DFT results

The (21-31) surface of HfTi2 [P6/mmm] was studied in r2SCAN, where its work function equals 3.43 eV.

Within r2SCAN, Hf4ZrC4 [C2/m, No. 12] is found to have a phonon-limited resistivity at 300 K along the best direction in r2SCAN of 13.94 μΩ cm, a ratio of the highest to the lowest resistivity by direction in r2SCAN of 2.71, a phonon-limited resistivity at 77 K by Ziman's formula in r2SCAN of 1.79 μΩ cm, a rise of the phonon-limited resistivity with temperature at 300 K in r2SCAN of 0.471 % per K, a Drude lifetime of the electrons at 300 K in r2SCAN of 19.1 fs and a plasma energy in r2SCAN of 3.66 eV.

MgTi3N [Pm-3m, No. 221] was studied in r2SCAN, where its highest mode slope equals 7.8 cm-1/GPa, its highest mode Gruneisen parameter equals 1.91, its least Gruneisen parameter of modes from 50 cm-1 equals 0.88 and its bulk modulus equals 149 GPa.

InWN3 [R3c, No. 161] was studied in r2SCAN, where its lowest optical phonon at the zone centre (negative if imaginary) equals 130.5 cm⁻¹, its mean electronic relative permittivity equals 9.950, its long-wavelength refractive index (mean over directions) equals 3.154 and its birefringence (extraordinary less ordinary index) equals -0.557.

Within r2SCAN, CaPt4Ge12 [Im-3] (remark: metallic, and in good metals electrons carry most of the heat) is found to have a bulk over shear modulus of 8.43, a longitudinal sound speed of 3.88 km/s, a transverse sound speed of 1.24 km/s, a mean sound speed of 1.41 km/s, a Debye temperature of 158 K and a minimum lattice thermal conductivity of 0.50 W/(m K).

Within HSE06, copper metaphosphate [C2/c, No. 15] is found to have a sizes of the largest moments within atomic spheres (Cu) of 0.81 μB.

Within r2SCAN shifted to the HSE06 gap, K2O2 [Immm] is found to have a refractive index at long wavelengths of 1.56, an electronic permittivity of 2.43, a refractive index at 589 nm of 1.58, a birefringence at long wavelengths of 0.139, a birefringence at 589 nm of 0.149 and a Abbe number of 37.

selenium disulfide [P1, No. 1] was studied in r2SCAN + SOC, where its undoped Seebeck coefficient with scattering by density of states (900 K) equals -748 μV/K.

Within r2SCAN, manganese thiogallate [Pm, No. 6] is found to have a volume of 21.9 Å³/atom. In experiments on MnGa2S4 (C2/c), the volume is 20.77 Å³/atom (diffraction).

Within HSE06 + SOC, the junction between In0.0625Ga0.9375As0.0625Sb0.9375 and indium arsenide on a (001) Al0.125Ga0.875Sb substrate is found to have an electron barrier from the first layer into the second of -0.733 eV, a hole barrier from the first layer into the second of 0.549 eV, a calculated first layer's gap of 0.435 eV and a calculated second layer's gap of 0.251 eV.

Within r2SCAN, the (010) surface of CdAl4As4S [Cm, No. 8] is found to have a surface ionization energy of 5.68 eV.

Sc2C [P-3m1] was studied in r2SCAN+D4, where its density equals 3.16 g/cm³, its energy above competing phases equals 27 meV/atom and its states at Fermi level equals 0.44 per eV per atom.

Within r2SCAN+U, Rb3CrF6 [Fm-3m] is found to have a nearest neighbours (Cr–F) of 1.91 Å and a nearest neighbours (Rb–F) of 2.61 Å.

Within HSE06+D3(BJ), gallium oxide [Pnma, No. 62] (ε_[100] = +2.25%, uniaxial) is found to have a calculated band gap of 3.27 eV. As measured, unstrained Ga2O3 (phase not stated) has a band gap of 4.6 eV (probably optical gap).

Ba2Zn3Al [Cm] was studied in r2SCAN, where its elastic constant (C46) equals 7.2 GPa.

Within TM, TaIrCuAl5 [P3m1, No. 156] is found to have a density of states within about 0.2 eV of the Fermi level of 0.435 states/eV per atom.

Within r2SCAN+rVV10, CsHg2InCl4 [P1, No. 1] is found to have a distance to the next valence band of 1.36 eV.

Within r2SCAN with HSE06 band edges, interstitial Cu in sulvanite Cu3VS4 [P-43m] is found to have a unpaired electrons (charge +1) of 0.00 and a unpaired electrons (charge 0) of 1.

Fe3PtB2 [Fmm2] (on the lattice of Fe3NiB2) was studied in HISS, where its density of states within about 0.2 eV of the Fermi level equals 0.209 states/eV per atom, its spin polarisation near the Fermi level equals -6.59 % and its largest spin moment on one atom equals 2.985 μB.

Within r2SCAN+rVV10, Sb2SeS2 [R-3m, No. 166] is found to have an electron effective mass of 0.24 m_e.

Within r2SCAN, alpha-triphosphorus pentanitride [C2/c, No. 15] is found to have a band edge's slope at 300 K (valence edge at a fixed lattice) of 0.16 meV/K, a band edge's zero point shift (valence edge at a fixed lattice) of 222 meV and a band edge's shift at 300 K (valence edge at a fixed lattice) of 243 meV.

BaMgGa3 [I-4m2, No. 119] was studied in HSE06, where its lowest optical phonon at the zone centre (negative if imaginary) equals 82.08 cm⁻¹.

Sc3MgN [Cm, No. 8] was studied in r2SCAN, where its states at the Fermi level equals 0.68 per eV per atom.

Within r2SCAN, the (100) surface of LaCoBN [P4/nmm] (16.6 Å film) is found to have a surface energy of 1.91 J/m2.